First-principles data

Ag2 Co1 F7 Sc1 in Imma, no. 74 by r2SCAN+U → magnetic moment 0.00 μB per atom
Ba1 Cr2 La2 O9 Ti1 in Cmmm, no. 65 by r2SCAN+U → electron effective mass 3.80 electron masses
Ag6 Cu6 S12 Sb4 Se1 in I-43m, no. 217 by DFT (r2SCAN) → states at Fermi level with spin-orbit coupling 0.50 per eV per atom
Ir2 Pt1 Ti3 in P4/mmm, no. 123, +1.2% (001) biaxial strain by HISS+SOC → volume 15.0 Å³ per atom
scheelite SrWO4, temperature: 300 by hybrid DFT (HSE06) → lattice thermal conductivity along c at 300 K by the Boltzmann equation in HSE06 2.51 W/(m K); vs experiment: thermal conductivity = 2.948 W/(m K) (along c, 303.15 K, laser flash diffusivity with DSC specific heat)
Cu1 Sb2 Ti5 in I4/mcm, no. 140 by DFT (r2SCAN) → mean phonon frequency (Ti) 200 cm-1, mean phonon frequency (Cu) 160 cm-1, mean phonon frequency (Sb) 142 cm-1
Cu2 Se3 Si1 Te1 Zn1 in Cm, no. 8, p-type conduction by HSE06 with spin–orbit coupling → highest power factor over relaxation time (300 K) 15 ×10¹⁰ W/(m K² s), highest power factor over relaxation time (600 K) 40 ×10¹⁰ W/(m K² s), highest power factor over relaxation time (900 K) 65 ×10¹⁰ W/(m K² s)
Ba1 F4 H2 O2 Te1 in Pmn2_1, no. 31, electron carriers by r2SCAN with spin–orbit coupling (remark: The electrons are so heavy that they may hop rather than move in bands, which the calculation assumes) → Seebeck coefficient at 900 K (doping 1e+18 per cm³) -818 μV/K, Seebeck coefficient at 900 K (doping 1e+19 per cm³) -620 μV/K, Seebeck coefficient at 900 K (doping 1e+20 per cm³) -421 μV/K, Seebeck coefficient at 900 K (doping 1e+21 per cm³) -219 μV/K
Cl4 Hg1 Rb1 Tl1 in P2_1/m, no. 11 by r2SCAN+rVV10 → calculated band gap 3.20 eV
Cu2 Se3 Zr1 in P2_1/m, no. 11 by r2SCAN+rVV10 → calculated least direct gap 0.53 eV
Sc5Sb4S in I4/mmm by DFT (r2SCAN) → density 5.15 g/cm³, energy above competing phases 55 meV/atom, cohesive energy 4.60 eV/atom, states at Fermi level 0.26 per eV per atom
gallium phosphide/Al0.3125Ga0.6875As0.25P0.75 heterojunction, coherently strained to (110)-oriented GaP by HSE06 with spin–orbit coupling → electron barrier from the first layer into the second -0.228 eV, hole barrier from the first layer into the second -0.051 eV, calculated first layer's gap 2.218 eV, calculated second layer's gap 1.939 eV
trirutile CoTa2O6 by HSEsol (remark: in its own antiferromagnetic order) → magnetic moment 0.00 μB per atom
Bi2 Fe1 La6 in P-62m, no. 189 by r2SCAN+rVV10 → states at the Fermi level per eV per atom of its element (La 5d) 1.35, states at the Fermi level per eV per atom of its element (La 4f) 0.14, states at the Fermi level per eV per atom of its element (Fe 3d) 0.75, states at the Fermi level per eV per atom of its element (Bi 6s) 0.030, states at the Fermi level per eV per atom of its element (Bi 6p) 0.20
ThPdAl in P-62m by DFT (r2SCAN) → states at the Fermi level 0.45 per eV per atom
Ag1 Ca1 Ge2 Si1 in I4mm, no. 107 by AM05 → volume 20.0 Å³ per atom
Cd7 Te8 Zn1 in F-43m, no. 216, Te(3d) photoemission peak, reference: NiTe2, in space group 164 by DFT (r2SCAN) → binding energy from the valence band top 572.06 eV, binding energy shift -0.56 eV, initial state part of the shift -1.48 eV, screening part of the shift 0.92 eV
B7 Nb3 Ru1 in Cmcm, no. 63 by DFT (r2SCAN) → resistivity times mean free path along worst axis 21.7 ×10⁻¹⁶ Ω m²
N4 Ti3 Zr1 in Cmmm, no. 65 by DFT (r2SCAN) → root-mean-square Fermi velocity 6.94 10⁵ m/s, plasma frequency along a 7.14 eV, plasma frequency along b 7.14 eV, plasma frequency along c 7.01 eV
Ga1 Te4 V2 in C2/m, no. 12 by r2SCAN+rVV10 → elastic constant (C11) 77.3 GPa, elastic constant (C12) 22.8 GPa, elastic constant (C13) 25.1 GPa, elastic constant (C22) 93.6 GPa, elastic constant (C23) 34.0 GPa, elastic constant (C33) 82.7 GPa
Ba4InNb3O12 in Im-3m by DFT (r2SCAN) (remark: has imaginary modes; without LO-TO splitting) → highest zone-center phonon 766 cm⁻¹
C28H28P6 in P-1, no. 2 by r2SCAN+rVV10 → energy above hull 142 meV/atom, cohesive energy 4.88 eV/atom, density 1.40 g/cm³
Sc8Zr2LiZn in I4/mmm by DFT (PBEsol) → volume 21.7 Å³ per atom
Ni2 Si2 Zr1 in I4/mmm, no. 139, -2.25% (110) biaxial strain by HSE12s → density of states within about 0.2 eV of the Fermi level 0.329 states/eV per atom, energy relative to the unstrained cell 14.29 meV/atom, mean in-plane stress, positive in tension -7.770 GPa